Q: What does r²SCAN+rVV10 give for Ag3InCl8 [C2/m]?
A: The crystallographic density D_x is 4.15 g/cc.

Task: estimate the DFT (r2SCAN) result for tetragonal TmRu₂Si₂ [I4/mmm, no. 139].
Answer: modulus of elasticity in shear 85.1 GPa, tensile modulus 219 GPa, lateral contraction ratio ν 0.28, crystallographic density D_x 8.75 g/cc, inverse volume compressibility 168 GPa and A^U 0.24

Task: estimate the PET-MAD-S 1.6 (machine-learned potential) result for NiAs-type titanium monosulfide (-3.6% uniaxial strain along [1-100], other dimensions held).
Answer: frequency of the lowest Γ-point optical mode (negative values denote imaginary frequencies) 228.1 cm⁻¹

Task: estimate the HSE06+SOC result for mobile electrons in trigonal Bi₄In₂S₉ [P3̄c1, no. 165].
Answer: thermopower S with 1e+18 carriers/cm³ at 900 K -493 μV/K, thermopower S with 1e+19 carriers/cm³ at 900 K -352 μV/K, thermopower S with 1e+20 carriers/cm³ at 900 K -182 μV/K and thermopower S with 1e+21 carriers/cm³ at 900 K -73 μV/K

Q: What does hybrid DFT (HSE06) give for Ca2CoNbO6 [P21/m]?
A: The largest absolute integrated magnetization in any Co atomic sphere is 3.07 μ_B.

Task: estimate the DFT (r2SCAN) result for tetragonal MgRu₄Si₃ [P4/mmm, no. 123].
Answer: K_0 243 GPa

Task: estimate the DFT (r2SCAN) result for orthorhombic Zr₂MoReN₄ [Pmn2₁, no. 31].
Answer: modulus of elasticity in shear 168 GPa and tensile modulus 423 GPa

Task: estimate the DFT (r2SCAN) result for Ba4PuNb3O12 [Im-3m].
Answer: local magnetic moment on Pu 4.05 μ_B

Q: What does PET-OMat-S (machine-learned potential) give for rhombohedral CaCrF₆ [R3̄, no. 148]?
A: The average volume per atom is 16.4 Å3/atom.
Measurements on it find a volume of 14.54 Å³/atom (diffraction).

Q: What does DFT (r2SCAN) give for tetragonal Zn₂GeSiAs₄ [I4̄, no. 82] (at 300 K)?
A: The a-axis lattice thermal conductivity of a single 100 nm grain is 7.7 W/m·K, the lattice thermal conductivity along the b axis within a single 100 nm grain is 7.7 W/m·K and the lattice thermal conductivity along the c axis within a single 100 nm grain is 6.3 W/m·K.

Task: estimate the DFT (LDA) result for TaFe2Ni2Zn [P-4m2] (2 + 2 superlattice).
Answer: calculated band-gap energy 0.00 eV

Q: What does r²SCAN+rVV10 with HSE06 band edges give for a Br atom occupying a Se lattice site (Br_Se) in β-indium monoselenide (in the growth that favours it most)?
A: The E_form (E_F at midgap) is 0.59 eV.

Task: estimate the r²SCAN+rVV10 shifted to the HSE06 gap result for K2Ag2BaCl6 [C2/m].
Answer: 589 nm refractive index for polarization 6° off the c-axis 1.68, n_b(589 nm) 1.68 and refractive index at 589 nm nearly normal to the bc plane 1.74

Q: What does r²SCAN+rVV10 give for monoclinic CaAsI [P2₁/m, no. 11]?
A: The main component V_zz of the EFG tensor at Ca is -0.49 ×10²¹ V/m², the Ca quadrupolar coupling constant C_Q (absolute value) is 0.483 MHz, the max. NQR freq. (Ca) is 0.102 MHz, the main component V_zz of the EFG tensor at As is -35.8 ×10²¹ V/m² and the EFG asymmetry parameter η at the As site is 0.24.

Q: What does PET-OMAD-S (machine-learned potential) give for rhombohedral YRhAl₄Ge₂ [R3̄m, no. 166]?
A: The average volume per atom is 18.8 Å3/atom.

Task: estimate the r²SCAN+rVV10 result for the 121Sb Mössbauer spectrum of AuSb2Te [R-3m].
Answer: antimony isomer shift referenced to InSb -3.09 mm/s, electric quadrupole interaction parameter eQV_zz for antimony -3.40 mm/s, main component V_zz of the EFG tensor at Sb 7.76 ×10²¹ V/m² and EFG asymmetry parameter η at the Sb site 0.00